## CdTe grown in a hydrogen ambient (10^0 bar, 900 °C, anion share 0.1) with As at a doping level of 10^18.5 cm⁻³ and given a post-growth anneal at 375 °C
r2SCAN results
log10 hole carrier concentration (cm-3): 18.30
log₁₀ of the charge carried by compensating defects in e per cm³: 15.99
dopant supersaturation: -0.656 eV

## PbCdO2 [P4mm], constrained to the PbZnO2 lattice
HSE06@PBE results
calculated minimum vertical band gap: 2.561 eV

## PuZrN2 [I4_1/amd]
DFT (r2SCAN) results
highest magnetic moment on any atom: 4.07 Bohr magnetons
saturation magnetisation μ_0M_s: 0.00 T
spin polarization ratio at the Fermi energy (absolute value): 0.0 %
energy advantage of parallel spin alignment over the best alternative arrangement: -186 meV per magnetic atom

## Ti3Co3Si2Ge [P-6]
PET-OMat-S (machine-learned potential) results
isotropic shear modulus μ (Hill approximation): 87.92 GPa
Hill-averaged Young's modulus: 225.6 GPa
highest zone-center phonon frequency of the computed cell: 408.2 cm⁻¹
Hill-averaged Poisson ratio: 0.283
speed of sound (longitudinal, polycrystalline): 6.806 km/s
shear sound speed (polycrystalline): 3.744 km/s

## ZnS [P6_3/mmc]
DFT (r2SCAN) results
ΔEf: -0.64 eV atom⁻¹
observed: ZnS (cubic, F-43m): formation enthalpy -205.2 kJ/mol (298 K)

## Na2CoIrS4 [P2/m]
r2SCAN+rVV10 results
ΔEf: -0.84 eV atom⁻¹

## Na2BaSi2O6 [P2_1]
DFT (r2SCAN) results
volume: 14.1 Å^3/atom
observed: volume 14.02 Å³/atom (diffraction)

## K2Si5S11 [P1]
DFT (r2SCAN) results
ρ: 2.25 g/cc
ΔE vs. competing phases: 40 meV atom⁻¹
energy of cohesion: 4.12 eV atom⁻¹

## beta-ZrNI
r2SCAN+rVV10 results
ρ: 6.07 g/cc
ΔE vs. competing phases: 16 meV atom⁻¹
energy of cohesion: 5.70 eV atom⁻¹
observed: ZrNI (FeOCl type, Pmmn): density 5.31 g/cm³ (X-ray density, X-ray powder diffraction)

## KBa3GeCl3 [Pm-3m]
HSEsol results
magnetic moment per atom: 0.00 μB/atom

## KNa2BN2 [I4/mmm]
DFT (r2SCAN) results
ΔEf: -0.66 eV atom⁻¹

## Mg4Ag3PdSb4 [P-43m]
DFT (PBEsol) results
shear sound speed (polycrystalline): 2.114 km/s
Debye temperature from elastic constants: 251.8 K

## SnSe doped to 10^18.65 cm⁻³ with sodium and grown at 300 °C with the anion chemical potential a fraction 1 of the way from the anion-poor to the anion-rich limit
HSE (33% exact exchange) defect energies in mass action results
log10 hole carrier concentration (cm-3): 18.65
log₁₀ of the charge carried by compensating defects in e per cm³: 12.84
log10 dopant solubility [cm^-3]: 18.76
dopant supersaturation: -0.0255 eV

## HfZrSn2S8 [Pm], ε_biax = +2% in the (001) plane, all other strains zero
r2SCAN+D3(BJ) results
hole effective mass (harmonic mean over directions): 0.680 mₑ

## chalcopyrite CdSnP2 [I-42d]
PET-MAD, harmonic, on a structure that the potential relaxed and DFT didn't results
frequency of the softest zone-centre optic mode with a machine-learning interatomic potential (negative when imaginary): 59 cm⁻¹
ω_max(Γ) (MLIP, no LO-TO splitting): 333 cm⁻¹
lowest phonon frequency at cell-doubling wavevectors from a machine-learning potential (negative if imaginary): 47 cm⁻¹
largest imaginary phonon frequency from a machine-learning potential (given as negative, 0 if none): 0 cm⁻¹
MLIP maximum phonon frequency: 341 cm⁻¹
average phonon frequency from a machine-learning interatomic potential: 193 cm⁻¹

## TlHfSeS [P3m1]
r2SCAN+rVV10 results
ρ: 8.02 g/cc
energy of cohesion: 4.93 eV atom⁻¹
density of states at the Fermi level: 0.49 per eV per atom